Computed values

Formula  Space group  System  Theory  Remark  Result  experiment
Ge5Si11  P1  Al on Ge's site, site 1a at 0.49 0.43 0.69, in the growth that favours it most  r²SCAN with HSE06 band edges  -  E_form (EF at midgap) 0.34 eV  -
Pb₂YSbO₆  No. 15  -  r2SCAN  -  calculated band gap 3.29 eV  -
CsPt(SO₄)₂  No. 2  -  r²SCAN shifted to the HSE06 gap  -  principal refractive index at 589 nm (54° from a) 1.99; principal refractive index at 589 nm (36° from a) 2.56; refractive index at 589 nm at 14° to the c axis 2.41  -
Hf₇SiO₁₆  No. 2  -  r2SCAN  -  incompressibility 164 GPa  -
troilite (FeS)  No. 190  -  r2SCAN  -  Bader volume averaged over Fe sites 10.3 Å^3; Bader volume averaged over S sites 19.8 Å^3  -
K₂TaF₇  No. 62  -  r2SCAN  -  Bader volume averaged over K sites 19.3 Å^3; Bader volume averaged over Ta sites 8.6 Å^3; Bader volume averaged over F sites 15.5 Å^3  -
YCuSe2  P3m1  neutral H interstitial, 36-atom cell  TASK  -  calculated largest eigenvalue gap in the neighborhood of the Fermi level 1.483 eV  -
CrB-type HfAl  Cmcm  -  r2SCAN  -  enthalpy of formation -0.45 eV/atom  formation enthalpy = -79.79 kJ/mol (direct synthesis calorimetry)
HP3-SiS₂  -  -  r2SCAN  -  ab-plane hole mass 1.4 m_e; hole effective mass along the c axis 1.3 m_e  -
cubic Laves phase GdIr₂(110) surface  -  terminated by a half layer of Ir over GdIr  r2SCAN  -  directionally averaged tensile surface stress 1.7 N/m  -
BaAg₂GeSe₂S₂  No. 5  -  r²SCAN+rVV10  -  Ag 4d PDOS per atom integrated over occupied states 9.8; Ag 4d-band center vs. VBM (occupied states) -4.03 eV; Ba 5p PDOS per atom integrated over occupied states 6.0; Ba 5p-band center vs. VBM (occupied states) -13.42 eV; Ge 4s PDOS per atom integrated over occupied states 1.2; Ge 4s-band center vs. VBM (occupied states) -10.92 eV  -
M'-type YTaO₄  -  self-trapped electron polaron  r2SCAN  -  self-trapping energy EST 0.49 eV; energy level below the conduction band minimum 1.39 eV; structural distortion energy ΔE_dist 0.90 eV; hopping barrier 0.18 eV  -
BaLu₂O₄  No. 63  -  MACE-MPA-0 (machine-learned potential)  without LO-TO splitting  highest Γ-point phonon frequency 580 cm-1  -
PuTe  No. 221  -  r²SCAN+rVV10  -  abs. cross section per particle volume (small sphere in water, 400–700 nm) 9.9 μm²/μm³; abs. cross section per particle volume (small sphere in water, 700–1350 nm) 7.8 μm²/μm³  -
Y₂Te₂S  No. 72  -  r²SCAN+rVV10 shifted to the HSE06 gap  -  calculated optical absorption onset relative to Eg 1.33 eV; direct absorption onset at α = 10 μm⁻¹ 2.74 eV; direct absorption coefficient at 589 nm 4.2 per μm; maximum theoretical PV efficiency for a 0.5-micrometer-thick absorber (direct absorption only) 4.1 %  -
NiPdB  Fdd2  -  r2SCAN  -  enthalpy of formation -0.21 eV/atom  -
K3PtH5  P4/mbm  -  r2SCAN  -  root-mean-square displacement of potassium along the c axis at 298 K 0.169 Å; root mean square atomic displacement (K, ⊥ c, 298 K) 0.173 Å; root-mean-square displacement of platinum along the c axis at 298 K 0.123 Å; root mean square atomic displacement (Pt, ⊥ c, 298 K) 0.133 Å; root-mean-square displacement of hydrogen along the c axis at 298 K 0.202 Å; root mean square atomic displacement (H, ⊥ c, 298 K) 0.242 Å  -
MoFe₄Rh  No. 216  -  r2SCAN  -  elastic tensor component C11 251 GPa; elastic tensor component C12 163 GPa; elastic tensor component C44 113 GPa  -
AgSeF₅  No. 9  hole transport  r²SCAN + SOC  The holes are so heavy that they may hop rather than move in bands, which the calculation assumes  thermopower at 600 K for a doping level of 1e+18 cm⁻³ 827 μV/K; thermopower at 600 K for a doping level of 1e+19 cm⁻³ 628 μV/K; thermopower at 600 K for a doping level of 1e+20 cm⁻³ 430 μV/K; thermopower at 600 K for a doping level of 1e+21 cm⁻³ 228 μV/K  -
Sc₂InB₂  No. 65  -  r2SCAN  -  elastic tensor component C44 120 GPa; elastic tensor component C55 128 GPa; elastic tensor component C66 123 GPa  -
Ca2ScPd3  -  (101) film, about 10 Å thick (on the ordered crystal's own axes), with Li for the outermost Ca  PBEsol  -  electronic DOS in a window of about ±0.2 eV centered on the Fermi energy 0.510 states/eV per atom  -
AlF₃  No. 74  -  a learned potential, harmonic, on a structure that the potential relaxed and DFT didn't  -  minimum optical mode frequency at Γ from a machine-learning force field (MLFF, imaginary modes negative) -44 cm-1; MLIP highest zone-center phonon frequency without the non-analytical correction 729 cm-1; lowest phonon frequency at cell-doubling wavevectors from a machine-learning potential (negative if imaginary) -51 cm-1; wavenumber of the largest imaginary mode from a machine-learned force field (written as negative, 0 if absent) -54 cm-1; upper limit of the phonon spectrum predicted by an ML potential 829 cm-1  -
Hf₂Mn  No. 12  -  r2SCAN  doubtful: a missing or small moment may come from starting with too little spin, or none  electronic DOS in a window of about ±0.2 eV centered on the Fermi energy 1.052 states/eV per atom  -
Ba3Al2As4  Pnma  at 600 K  r²SCAN+rVV10  -  frequency at 50% cumulative lattice thermal conductivity for 100 nm grains 32 cm-1; frequency at 90% cumulative lattice thermal conductivity for 100 nm grains 111 cm-1  -
Ti₄RhPd₃  No. 123  -  r2SCAN  -  reflectance at 450 nm 47 %; reflectance at 550 nm 49 %; reflectance at 633 nm 55 %; reflectance at 650 nm 57 %  -
Ca₃PdAl₃Si₂  No. 189  -  r2SCAN  -  electric field gradient Vzz at Si -5.09 ×10²¹ V/m²; silicon electric field gradient (EFG) asymmetry parameter 0.00  -
Ti6Sb2N  P-3m1  -  r2SCAN  -  Bader volume averaged over Ti sites 12.5 Å^3; Bader volume averaged over Sb sites 28.8 Å^3; Bader volume averaged over N sites 11.2 Å^3  -
K₃Sc₂RhO₆  No. 12  -  r2SCAN  -  distance to the convex hull 22 meV atom⁻¹; E_coh 5.18 eV/atom; mass density 4.25 g/cm3  -
Cs₂HgFBr₃  No. 71  -  PET-MAD-S 1.6 (machine-learned potential)  -  frequency of the lowest Γ-point optical mode (negative values denote imaginary frequencies) -30.57 cm-1  -
Re (10-10) grown on Al₄CO₄ (010)  -  -  r²SCAN+rVV10  -  shortest nearest-neighbor distance across the interface 2.10 Å; dipole-induced potential shift at the interface 0.108 eV  -
Y₃Ni₄In₇  No. 12  -  r2SCAN  -  ⟨q_Bader⟩(Y) 1.65 e; ⟨q_Bader⟩(Ni) -0.84 e; ⟨q_Bader⟩(In) -0.23 e  -
NaCl-type TbBi  -  hole transport  r²SCAN + SOC  The undoped crystal's own electrons and holes change the coefficient by 10 μV/K or more up to 10²¹ per cm³ at 300 K, up to 10²¹ at 600 K and up to 10²¹ at 900 K, and the second set's often at heavier doping and lower temperature too. Those values, of which some even have their sign reversed, hang on the overlap, and on giving electrons and holes the same relaxation time. r2SCAN can close a real gap. In the DFT code and without spin-orbit coupling, HSE06 gives these bands no gap  max. power factor/τ (T = 600 K) 0.0099 ×10¹⁰ W/(m K² s); max. power factor/τ (T = 900 K) 0.16 ×10¹⁰ W/(m K² s)  -